Table 4. Electron affinity of some elements
Element	EA (eV)
europium (Eu)	0.12
zirconium (Zr)	0.43
scandium (Sc)	0.18
argon (Ar)	unbound